{"formula": "HgZn3Se2Te2", "sg": "P3m1", "case": "+1.5% uniaxial strain along [11-20]", "xc": "PBEsol", "mean atomic volume [Å³/atom]": 27}
{"formula": "α-B", "sg": "R-3m", "case": "interstitial H", "xc": "r2SCAN with HSE06 band edges", "zero-phonon transition energy for hole capture by the q = -1 defect [eV]": 1.09, "relaxation energy E_rel (hole capture, initial charge -1) [eV]": 0.43, "mean phonon energy E_ph for capture of a hole by the -1 charge state [meV]": 118, "HR factor S, lower limit (h⁺ capture, charge state -1)": 3.6, "classical hole capture barrier from the configuration coordinate diagram (initial charge -1) [eV]": 0.25, "PL band maximum ħω_max for radiative capture of a VBM hole in charge state -1 [eV]": 0.66}
{"formula": "germanium-I", "case": "F_i-As_Ge complex", "xc": "HSE06", "binding energy of the complex (p-type limit, E_F = E_v, isolated defects minus complex) [eV]": 0.21, "binding energy of the complex (E_F = E_v + E_g/2, isolated defects minus complex) [eV]": 0.46, "binding energy of the complex (n-type limit, E_F = E_c, isolated defects minus complex) [eV]": 0.46, "binding energy of the complex (neutral pair from neutral constituents, isolated defects minus complex) [eV]": 1.20}
{"formula": "AgCuGa2O4", "sg": "P-6m2, hexagonal", "case": "F_O, at (0, 0, 0.18), Wyckoff 2g, synthesis conditions most conducive to this defect", "xc": "r2SCAN with HSE06 band edges", "formation energy for E_F in the middle of the band gap [eV]": 1.07}
{"formula": "scheelite-type CaMoO4", "sg": "I41/a", "case": "neutral Mo vacancy, Mo-rich", "xc": "r2SCAN", "formation energy of the unrelaxed defect [eV]": 18.17, "total moment difference (final − initial) [μ_B]": 2}
{"formula": "Na4NpO5", "sg": "I4/m, tetragonal", "xc": "r2SCAN+rVV10", "bulk elastic modulus [GPa]": 63}
{"formula": "B2TeO5", "sg": "C2/c, monoclinic", "xc": "HSE06", "calculated band gap [eV]": 5.0}
{"formula": "BaCu2O3", "sg": "P41212, tetragonal", "xc": "r2SCAN+U", "maximum magnetic moment on an individual atom [μ_B]": 0.61, "spontaneous magnetization [T]": 0.00, "FM stabilisation energy against the most favourable competing order [meV per magnetic atom]": -49.3}
{"formula": "Cd3S2Se", "sg": "Cmc21, orthorhombic", "xc": "PBEsol", "softest optical mode frequency at q = 0 (negative if unstable) [cm^-1]": 38.24, "average lattice thermal conductivity at 300 K [W/mK]": 7.868, "isotopically pure lattice thermal conductivity κ_pure at 300 K, averaged over x, y and z [W/mK]": 8.064}
{"formula": "SrLaFeSnO6", "sg": "Pc, monoclinic", "case": "Zn_Fe, substituted fraction x = 1/4", "xc": "r2SCAN+rVV10", "remark": "not the ground state; doubtful: it includes the strain energy of another functional's geometry", "ΔE_sub [eV]": 1.3}
{"formula": "D019 MgCd3", "sg": "P63/mmc, hexagonal", "experiment": "shear modulus 11 GPa (Voigt average from measured stiffnesses), bulk modulus 40.1 GPa (Voigt average from measured stiffnesses)", "xc": "r2SCAN", "G-modulus [GPa]": 16.1, "modulus of elasticity [GPa]": 44.0, "Poisson's ratio σ": 0.36, "density [g cm⁻³]": 7.14, "incompressibility K [GPa]": 53.6, "universal anisotropy": 0.37}
{"formula": "Ca2AuSb", "sg": "Fm-3m, cubic", "xc": "GW (G₀W₀@r2SCAN)", "QP weight at the VBM": 0.74, "quasiparticle residue at the bottom of the conduction band": 0.75}
{"formula": "K2BiInO4", "sg": "P2/m, monoclinic", "xc": "r2SCAN", "5s-projected electron count per In site in the occupied bands": 0.6, "mean energy of the filled indium 5s states measured from the valence band edge [eV]": -5.34, "5p-projected electron count per In site in the occupied bands": 0.7, "mean energy of the filled indium 5p states measured from the valence band edge [eV]": -3.65, "2p-projected electron count per O site in the occupied bands": 5.0, "mean energy of the filled oxygen 2p states measured from the valence band edge [eV]": -2.70}
{"formula": "HgI2 on GeI2", "xc": "r2SCAN+rVV10", "binding energy E_b [meV/Å²]": 8.54, "interfacial distance [angstrom]": 3.749, "interface dipole barrier [eV]": 0.046}
{"formula": "SrNiSi3", "sg": "I4mm, tetragonal", "xc": "r2SCAN", "average interband ε₂ between 800 and 2500 nm": 33}
{"formula": "CaV4O10", "sg": "Pmm2", "xc": "r2SCAN+U", "hull distance [meV/atom]": 39, "density [g cm⁻³]": 3.45}
{"formula": "Nb2Co3Ga", "sg": "P63/mmc, hexagonal", "xc": "r2SCAN", "density [g cm⁻³]": 8.72, "energy above the convex hull of competing phases [meV/atom]": 55, "cohesion energy [eV/atom]": 5.20, "total DOS at the Fermi energy [per eV per atom]": 0.70}
{"formula": "Rb2Cr2TiSe6", "sg": "C2/m, monoclinic", "xc": "r2SCAN+rVV10", "depth of the opposite-spin VBM below the overall VBM [eV]": 0.07, "spin splitting between the conduction band edges [eV]": 0.04}
{"formula": "MnB", "sg": "Cmcm", "case": "+1% biaxial strain in the (001) plane", "experiment": "unstrained MnB (Cmcm): saturation moment per atom 0.77 μB (10 K, vibrating-sample magnetometry)", "xc": "r2SCAN", "magnetic moment per atom [μ_B/atom]": 1.1}
{"formula": "Ti3CoS6", "sg": "R-3", "case": "neutral Ti vacancy (site 1 of 2), 30-atom cell, from the pure elements", "xc": "MACE-MPA-0 (machine-learned potential)", "E_f [eV]": 4.8}
{"formula": "NaCeVF6", "sg": "P-31c, trigonal", "xc": "HSE06", "calculated band gap [eV]": 3.7}
{"formula": "HfTiCoRh", "sg": "F-43m, cubic", "xc": "r2SCAN", "bulk elastic modulus [GPa]": 173}
{"formula": "IrCu5Al", "sg": "R3m, rhombohedral", "xc": "PET-OMAD-S (machine-learned potential)", "mean atomic volume [Å³/atom]": 12}
{"formula": "Ta3NiB3", "sg": "Cmcm, orthorhombic", "xc": "r2SCAN", "distance between nearest boron atoms [angstrom]": 1.89, "NN Ni–B separation [angstrom]": 2.14, "NN Ta–B separation [angstrom]": 2.39}
{"formula": "InCrO2", "sg": "R-3m", "xc": "LDA", "remark": "doubtful: it includes the strain energy of another functional's geometry", "ΔE_f [eV/atom]": -1.7}
{"formula": "Y3ScTe4", "sg": "Cmmm, orthorhombic", "xc": "r2SCAN+rVV10", "remark": "metallic, and in good metals electrons carry most of the heat", "B/G": 2.43, "compressional wave velocity [km/s]": 4.18, "transverse sound velocity [km/s]": 2.15, "v_m [km/s]": 2.41, "Debye temperature [K]": 236, "amorphous limit of the lattice thermal conductivity [W/mK]": 0.51}
{"formula": "La3Cu2Sn7", "sg": "Cmmm, orthorhombic", "xc": "r2SCAN", "interband part of Im ε(ω) at a photon energy of 3 eV": 17, "interband part of Im ε(ω) at a photon energy of 5 eV": 6.9}
{"formula": "Ba2Bi2O7", "sg": "Imma, orthorhombic", "xc": "r2SCAN", "static dielectric constant ε_0": 18}
{"formula": "InGa2Sb3", "sg": "Imm2, orthorhombic", "xc": "PET-OMat-S (machine-learned potential)", "mean atomic volume [Å³/atom]": 32}
{"formula": "LaAgSe2", "sg": "Pm, monoclinic", "xc": "r2SCAN+rVV10", "electron effective mass m_e* at 7° from a [m0]": 0.25, "effective mass of electrons along the crystallographic b axis [m0]": 0.49, "electron m* at 7° relative to the a–b plane normal [m0]": 0.88}
{"formula": "La3RhIrPdSn3", "sg": "P-6, hexagonal", "xc": "r2SCAN", "mean atomic volume [Å³/atom]": 23}
{"formula": "tetragonal barium dicarbide", "sg": "I4/mmm, tetragonal", "xc": "r2SCAN", "mean atomic volume [Å³/atom]": 23}